Simulation summary

| Crystal | Symmetry | Case | measured | Functional | Volume per atom [Å^3/atom] |
|---|---|---|---|---|---|
| GaAlCr2O6 | R3 | - | - | r²SCAN+U | 9.4 |
| YFe2SiP | I4mm | - | - | DFT-r2SCAN | 14.8 |
| Ti2MnFePd2Al2 | P-4m2 | - | - | MACE-MPA-0 (machine-learned potential) | 13.8 |
| B1 indium antimonide | - | under 1 GPa | InSb (F-43m) at ambient pressure: volume = 33.85 Å³/atom (diffraction) | MACE-MPA-0 (machine-learned potential) | 28.0 |
| V10MnCuSi4 | I-42m | at 5 GPa | - | DFT-r2SCAN | 12.2 |
| In2Al5As4Bi3 | R3m | uniaxially strained by -0.8% along [1-100] | - | DFT-HSE06 | 28.1 |
| W6B4N13 | P-6 | - | - | DFT-r2SCAN | 10.7 |
| Ca2B6O11 | P21/c | - | - | DFT-r2SCAN | 9.7 |
| Ga3P2As | P3m1 | +1.5% biaxial strain in the (0001) plane | - | DFT-PBEsol | 21.4 |
| Co3PtN | Pm-3m | +2% (001) biaxial strain | - | DFT-PBEsol | 10.8 |
| Ta3NbRu6 | Amm2 | - | - | DFT-r2SCAN | 15.6 |
| MgGeTeO6 | P-31c | - | - | DFT-r2SCAN | 10.8 |
| Heusler CeAu2In | - | - | volume = 22.28 Å³/atom (diffraction) | optPBE-vdW | 22.9 |
| rubidium dihydrogen phosphate (RbH2PO4) | I-42d | - | RbH2PO4 (Fdd2): volume = 13.04 Å³/atom (diffraction) | MS2 | 13.1 |
| L1₂-ordered Pd3Ag | - | -0.75% (001) biaxial strain | - | DFT-r2SCAN | 15.4 |
| Pd3Te2 | Cmcm | - | - | r²SCAN+rVV10 | 19.6 |
| C3H9Br2IS | C2/c | - | volume = 15.46 Å³/atom (293 K, diffraction) | rev-vdW-DF2 | 14.9 |
| SnSbTe2 | P4/mmm | - | - | r²SCAN+rVV10 | 31.2 |
| montebrasite (LiAl(PO4)(OH)) | - | - | volume = 8.90 Å³/atom (diffraction) | DFT-PBEsol | 9.0 |
| Rb2KIF6 | P-1 | - | - | DFT-r2SCAN | 20.3 |
| LaH2I | R-3m | - | - | SevenNet-0+D3(BJ) (machine-learned potential) | 20.7 |
| L10 manganese aluminum | - | - | - | DFT-r2SCAN | 13.9 |
| K2ScBO4 | I-4 | - | - | SevenNet-0 (machine-learned potential) | 14.4 |
| CrCuTe4 | P2/m | -1.5% (100) biaxial strain | - | DFT-HSE06 | 26.4 |
| Y2Co6Al3B | P-6m2 | - | - | DFT-r2SCAN | 13.8 |
| Mg2Au3Sb | P-3m1 | - | - | PET-MAD-S 1.6 (machine-learned potential) | 19.4 |
| Fe2MoAl | P4/mmm | - | - | DFT-r2SCAN | 13.2 |
| Lu2MgTaO5N | Pc | - | - | r²SCANh | 11.6 |
| C12H10Cl2HgN4O2 | P2/c | - | - | r²SCAN+rVV10 | 11.1 |
| rock-salt lead selenide | Fm-3m | - | volume = 28.67 Å³/atom (298 K, diffraction) | LAK | 31.7 |
| CaMg3(CO3)4 | R32 | - | volume = 10.20 Å³/atom (diffraction) | DFT-r2SCAN | 10.1 |
| Na4Ag2SbP | Amm2 | - | - | DFT-r2SCAN | 23.9 |